| Crystal | Symmetry | System | Functional | Remark | Result | lab value |
|---|---|---|---|---|---|---|
| C8H7NO4 | P21/c | - | r2SCAN+rVV10 | - | ΔE_f -0.26 eV/atom | - |
| monoclinic CsHSO₄ | - | - | r²SCAN | - | 5p orbital population per Cs atom (occupied states) 6.0; occupied Cs 5p band center relative to the valence band maximum -5.48 eV; 1s orbital population per H atom (occupied states) 0.4; occupied H 1s band center relative to the valence band maximum -8.17 eV; 3p orbital population per S atom (occupied states) 1.3; occupied S 3p band center relative to the valence band maximum -5.87 eV | - |
| C6H10N20O6 | P-1 | - | r2SCAN+rVV10 | - | m_n* at 19° to the bc-plane normal 10 m_e; m_e* at 5° from b 25 m_e | - |
| magnesium silicide Mg₂Si | No. 225 | (110) plane strained biaxially by +3% | GGA-PBEsol | without LO-TO splitting | top zone-centre optical mode 277 cm-1 | unstrained Mg2Si (Fm-3m): highest zone-centre phonon = 267 cm⁻¹ (at 300 K) |
| C15 CaPd2 | Fd-3m | - | r²SCAN | - | electrical resistivity at 300 K 20.0 μΩ-cm | - |
| LaSc(BO₃)₂ | No. 148 | (011̄2) slab | r²SCAN | - | surface ionization potential (IP) 7.48 eV | - |
| Sc₆PtCu₅ intermetallic | No. 65 | - | r²SCAN | - | volume-normalized absorption cross section of a small nanosphere in water (400–700 nm) 28 μm²/μm³; volume-normalized absorption cross section of a small nanosphere in water (700–1350 nm) 8.1 μm²/μm³ | - |
| Sc₄CoRh₂Au intermetallic | No. 166 | - | r²SCAN | - | Drude plasma frequency 2.98 eV; root-mean-square Fermi velocity 3.28 ×10⁵ m/s; bulk resistivity × electron mean free path 19.6 ×10⁻¹⁶ Ω m²; minimum plasma frequency 2.60 eV; max. plasma freq. 3.15 eV; figure of merit ρλ along the optimal transport axis 17.5 ×10⁻¹⁶ Ω m² | - |
| Co6Si2B | P-62m | (20-21) surface | r²SCAN | - | surface energy σ 2.35 J/m^2 | - |
| zinc oxide (0001̄)/sodium interface | - | - | r²SCAN | - | interfacial energy γ -0.61 J/m^2 | - |
| Pu₂AsO₂ | No. 164 | - | r²SCAN | - | magnitude of C_Q(O) 0.868 MHz; highest ν_NQR(O) 0.254 MHz | - |
| AlSCl | No. 156 | - | rVV10 | - | mean atomic volume 23.5 Å^3/atom | - |